DFT results

Within r2SCAN meta-GGA, AgBaZn (P-6m2, no. 187) is found to have a shear modulus of 9 GPa and a Young's modulus of 25 GPa. Within r2SCAN meta-GGA, Heusler InNi2Zr is found to have a shear modulus of 59 GPa and a Young's modulus of 157 GPa. Hf2Te3 (R-3, no. 148) was studied in r2SCAN+rVV10, where its shear modulus equals 40.3 GPa, its Young's modulus equals 99.4 GPa, its Poisson ratio equals 0.23, its density equals 8.91 g/cm³, its hydrostatic bulk modulus equals 61.8 GPa and its universal anisotropy index equals 0.52. Within r2SCAN meta-GGA, MgAl3 (Pm-3m) is found to have a shear modulus of 43 GPa and a Young's modulus of 109 GPa. Li3O6SbZn2 (C2/m, no. 12) was studied in r2SCAN meta-GGA, where its shear modulus equals 61 GPa and its Young's modulus equals 155 GPa. Sr3Al2O6 (I4/mmm) was studied in r2SCAN meta-GGA, where its shear modulus equals 75.8 GPa, its Young's modulus equals 191 GPa, its Poisson ratio equals 0.26, its density equals 4.83 g/cm³, its hydrostatic bulk modulus equals 133 GPa and its universal anisotropy index equals 1.4. Within r2SCAN meta-GGA, CaP2PdRh (I-4m2, no. 119) is found to have a shear modulus of 46.8 GPa, a Young's modulus of 126 GPa, a Poisson ratio of 0.35, a density of 6.45 g/cm³, a hydrostatic bulk modulus of 134 GPa and a universal anisotropy index of 1.5. As measured, InNbO4 (P2/c) has a bulk modulus of 179 GPa (powder, synchrotron X-ray diffraction under pressure). indium niobate (Pnc2, no. 30) was studied in r2SCAN meta-GGA, where its shear modulus equals 64.8 GPa, its Young's modulus equals 172 GPa, its Poisson ratio equals 0.33, its density equals 6.19 g/cm³, its hydrostatic bulk modulus equals 163 GPa and its universal anisotropy index equals 0.35. GdLuY2RuBr5 (P1) was studied in r2SCAN meta-GGA, where its shear modulus equals 15 GPa and its Young's modulus equals 36 GPa. Within r2SCAN+rVV10, Mo3NNi3 (Fd-3m, no. 227) is found to have a shear modulus of 131 GPa and a Young's modulus of 343 GPa. Within r2SCAN meta-GGA, GeLaNb (P4/nmm, no. 129) is found to have a shear modulus of 39.4 GPa, a Young's modulus of 100 GPa, a Poisson ratio of 0.27, a density of 7.07 g/cm³, a hydrostatic bulk modulus of 71.2 GPa and a universal anisotropy index of 1.0. Within r2SCAN meta-GGA, Au4Pd5W (P4/mmm, no. 123) is found to have a shear modulus of 54.4 GPa, a Young's modulus of 149 GPa, a Poisson ratio of 0.37, a density of 15.7 g/cm³, a hydrostatic bulk modulus of 184 GPa and a universal anisotropy index of 0.74.